DFT results

We ran SCAN on hexagonal Ce3Al (space group P6_3/mmc, #194) and found that its spin magnetic moment of Ce is 1.10 Bohr magnetons.
We ran r²SCAN+U on trigonal ZnMnTeO6 (space group P-31c, #163) (temperature: 300 K) and found that its median v_g of heat-carrying phonons along the κ_max direction is 3.0 km/s and its median lifetime of phonons carrying heat along the best-conducting direction is 10 ps.
We ran r²SCAN on orthorhombic ScMnRu (space group Imma, #74) and found that its maximum local spin magnetic moment μ_spin within a sphere is 3.34 Bohr magnetons, its avg. spin splitting (VBM − 1 eV to VBM) is 0.160 eV, its average spin splitting within 1 eV above the conduction band minimum is 0.22 eV, its largest transport spin polarization is 27 % and its altermagnetic stabilisation energy, min E_other − min E_AM is 77 meV per magnetic atom.
When orthorhombic WMoSe4 (space group Cmm2, #35) is calculated with HSE06, the calculated E_gap is 1.50 eV. When Mo0.5W0.5Se2 (monolayer, P63/mmc) is measured, the optical gap is 1.57 eV (monolayer, 300 K, photoluminescence).
We ran v2-sregTM on hexagonal CrFe3 (space group P6_3/mmc, #194) (remark: doubtful) and found that its electronic density of states near the Fermi level (within about 0.2 eV) is 0.958 states/eV per atom, its spin polarization P close to the Fermi level is -29.67 % and its largest local spin magnetic moment μ_spin is 1.092 Bohr magnetons.
When orthorhombic CsZnMnF6 (space group Imma, #74) is calculated with r²SCAN+U shifted to the HSE06 gap, the direct absorption edge (α = 1 μm⁻¹) is 3.68 eV, the calculated onset energy in excess of the band gap E_g is 0.10 eV, the direct absorption edge (α = 10 μm⁻¹) is 4.93 eV, the α_direct at λ = 589 nm is 0.00 per μm and the ideal solar cell efficiency for a 0.5 μm thick absorber with direct absorption only is 0.5 %.
When AlPO4(0001) on top of SiO2(101) [I-42d] is calculated with r²SCAN+rVV10, the d_min (film–substrate) is 1.64 angstrom.
When tetragonal AgGa2AsSe2 (space group I-4m2, #119) is calculated with r²SCAN+rVV10 and r²SCAN, the Tr(ε_∞)/3 is 9.35.
When Nb2Zr4B3C (space group C2) is calculated with HSE06, the atomic volume is 15.5 A^3/atom.
When a vacant hydrogen site in monoclinic KZr(HPO4)(PO4) (space group P2/c, #13) (defect formation energy minimized over growth conditions) is calculated with r²SCAN with HSE06 band edges, the defect formation energy E^f for a mid-gap Fermi level is 0.52 eV.
We ran HSE06+SOC on holes in Cs2KRh(CN)6 (space group P21/c) (remark: The holes are so heavy that they may hop rather than move in bands, which the calculation assumes) and found that its Seebeck coefficient α for a doping density of 1e+18/cm³ at 600 K is 786 uV/K, its Seebeck coefficient α for a doping density of 1e+19/cm³ at 600 K is 588 uV/K, its Seebeck coefficient α for a doping density of 1e+20/cm³ at 600 K is 389 uV/K and its Seebeck coefficient α for a doping density of 1e+21/cm³ at 600 K is 187 uV/K.
We ran MS-PBEl on SrCaPt4Sb4 (space group P4/nmm) (2 + 2 superlattice) and found that its electronic density of states near the Fermi level (within about 0.4 eV) is 0.460 states/eV per atom.
We ran HSE06+SOC on HgZnTe2 (space group I-42d) and found that its intrinsic conductivity normalised by the relaxation time τ at 600 K is 0.0014 ×10¹⁸ per Ω m s and its intrinsic conductivity normalised by the relaxation time τ at 900 K is 0.031 ×10¹⁸ per Ω m s.
When NaTi2Ge2NOF18 (space group P-1) is calculated with r²SCAN, the enthalpy of formation is -2.84 eV per atom.
When tetragonal FeCo2AlC (space group P4/mmm, #123) is calculated with MACE-MPA-0 (machine-learned potential), the lowest optical phonon frequency at Γ (imaginary shown as negative) is 121.8 cm^-1.
When monoclinic SiTeS (space group P2_1/c, #14) is calculated with r²SCAN+rVV10, the average atomic basin volume of silicon from Bader analysis is 10.8 Å3, the average atomic basin volume of tellurium from Bader analysis is 43.4 Å3 and the average atomic basin volume of sulfur from Bader analysis is 33.1 Å3.
When interstitial hafnium in orthorhombic Hf2N2S (space group Immm, #71) is calculated with HSE06 (remark: further charges may be stable), the (0/+1) donor level above the valence band is 2.92 eV and the donor ionization energy (0/+1) is 0.29 eV.
We ran r²SCAN on orthorhombic La2PdCu3 (space group Fmmm, #69) and found that its single-crystal elastic constant C44 is 9.2 GPa, its single-crystal elastic constant C55 is 17.8 GPa and its single-crystal elastic constant C66 is 17.9 GPa.
When orthorhombic Sr(OH)2·H2O (space group Pmc2_1, #26) is calculated with r²SCAN+SOC, the spin splitting of the valence band is 0.00 meV and the spin-orbit-induced spin splitting in the conduction band is 0.00 meV.
We ran r²SCAN on tetragonal Ca2Rh4ZnAs3 (space group P-4m2, #115) and found that its color coordinate L* is 79, its a* coordinate in CIELAB color space is 1, its b* is 4 and its chroma C* is 4.
When KSrCuH4 (space group P21/m) is calculated with HSE06, the calculated E_gap is 3.61 eV.
When rhombohedral K2CaPbBr6 (space group R3, #146) is calculated with r²SCAN, the lowest optical phonon frequency at Γ (imaginary shown as negative) is 40.07 cm^-1.
When Cs2Li3Br5 (space group C2/m) is calculated with GGA-PBEsol, the atomic volume is 30.1 A^3/atom.
When tetragonal LaPdMnGe2 (space group I-4m2, #119) (under 10 GPa pressure) is calculated with HSE06, the calculated E_gap is 0.00 eV.
When triclinic Ca3LaCr2Ti2O12 (space group P1, #1) is calculated with r²SCAN+U, the shear modulus is 107 GPa and the elastic modulus is 269 GPa.
When orthorhombic MgCdBe2S4 (space group C222_1, #20) is calculated with r²SCAN, the bulk modulus K is 69 GPa.
We ran GGA-PBEsol on rhombohedral Zn5HgSSe5 (space group R3, #146) and found that its enthalpy of formation is -0.59 eV per atom.
When tetragonal MgGa2Te4 (space group P-42m, #111) (temperature: 300 K) is calculated with r²SCAN+rVV10, the median mean free path (MFP) of heat-conducting phonons is 57 nm, the median v_g of heat-carrying phonons is 1.6 km/s and the median τ_ph (heat carriers) is 32 ps.
We ran r²SCAN+rVV10 on triclinic SrBi5O9 (space group P1, #1) and found that its single-crystal elastic constant C44 is 22.2 GPa, its single-crystal elastic constant C55 is 22.0 GPa, its single-crystal elastic constant C66 is 20.0 GPa, its single-crystal elastic constant C14 is 2.8 GPa, its single-crystal elastic constant C15 is -0.7 GPa and its single-crystal elastic constant C16 is 2.3 GPa.
When a monoclinic C2F6(11-2) slab (space group C2/m, #12) is calculated with r²SCAN+D4, the surface energy per unit area is 0.07 J/m².
When orthorhombic LaCuSi3 (space group Cmmm, #65) is calculated with r²SCAN, the spectral width of the hyperbolic regime is 0.00 eV and the average interband ε₂ between 800 and 2500 nm is 38.
When orthorhombic RbKNaF3 (space group Imm2, #44) is calculated with SCAN+rVV10, the atomic volume is 18.2 A^3/atom.